| formula | space group | case | method | remark | atomic volume [Å³/atom] | expt. |
|---|---|---|---|---|---|---|
| BiCuHfS4 | Imma, #74 | - | r²SCAN | - | 22.1 | - |
| Co3Sn2Ge | P6/mmm | - | r²SCAN | - | 16.2 | - |
| Ba2RhPdSn4 | Amm2 | -3% biaxial strain in the (100) plane | SevenNet-0 (machine-learned potential) | doubtful: it relaxed to a cell whose proportions differ from the given one's by over 8% | 27.0 | - |
| Sr2MgO2Te | P4/mmm, #123 | - | r2SCAN+rVV10 | - | 19.4 | - |
| Nb6RhZn | I4/mmm, #139 | - | r²SCAN | - | 17.0 | - |
| La5Si2C2 | Pbam, #55 | - | r²SCAN | - | 25.4 | - |
| Rb2NaRhI4Br2 | C2/m, #12 | - | MACE-MPA-0+D3(BJ) (machine-learned potential) | - | 35.9 | - |
| InTa3N6 | Pna21 | - | r²SCAN | - | 12.4 | - |
| IrRhPt10 | I4/mmm, #139 | - | r2SCAN+D3(BJ)-ATM+SOC | - | 15.0 | - |
| BaIrGa3 | Imma, #74 | - | r²SCAN | - | 22.2 | - |
| VSTe | I212121, #24 | - | SCAN+rVV10 | - | 27.4 | - |
| IrSi | P21/c, #14 | under biaxial strain of -1.2% in the (001) plane | HSE | - | 13.4 | unstrained IrSi (Pnma): volume 13.99 Å³/atom (diffraction) |
| NiGe35Si4 | I-4, #82 | - | r²SCAN | - | 22.3 | - |
| V2C | Pbcn | - | r²SCAN | - | 10.8 | volume 10.99 Å³/atom (diffraction) |
| Nb5Pt2 | I4/mmm, #139 | - | rMS-RPBEl | - | 17.2 | - |
| YRuPd | Imma, #74 | - | GGA-PBEsol | - | 17.6 | - |
| NbNiSi | Pnma | - | r²SCAN | - | 13.4 | - |
| Mg13HgSi7 | R3 | - | r²SCAN | - | 21.2 | - |
| La3Mg3In8 | Immm, #71 | - | r²SCAN | - | 26.3 | - |
| Ni2PdSn | Ama2, #40 | pressurized to 4 GPa | r²SCAN | - | 13.5 | - |
| Au6Ga2Sb | C2/m, #12 | - | r²SCAN | - | 19.4 | - |
| cubic perovskite RbHgF3 | Pm-3m, #221 | - | r²SCAN | - | 18.7 | volume 17.86 Å³/atom (diffraction) |
| BaNd2Ir2H12Te | P-3m1, #164 | - | r²SCAN | - | 12.9 | - |
| VMoO5 | P4/n, #85 | - | r2SCAN+D3(BJ)-ATM | - | 13.0 | volume 13.30 Å³/atom (diffraction) |
| HfTaMo | I4mm | - | r²SCAN | - | 18.4 | - |
| Sr4Po3S | Pm-3m, #221 | - | GGA-PBEsol | - | 35.9 | - |
| WRu2Cu | Fm-3m, #225 | - | HSE | - | 13.6 | - |
| ulexite (NaCaB5O6(OH)6·5H2O) | - | - | optB88-vdW | - | 8.4 | volume 8.61 Å³/atom (diffraction) |
| AlSnP14 | Pnma, #62 | - | r²SCAN | - | 20.9 | - |
| Hf3ZrSe8 | P2/m, #10 | - | r²SCAN | - | 25.3 | - |
| NaLi2LuP2 | P-3m1, #164 | - | GGA-PBEsol | - | 16.8 | - |
| Ti3WIr2 | P4/mmm, #123 | - | r²SCAN | - | 15.2 | - |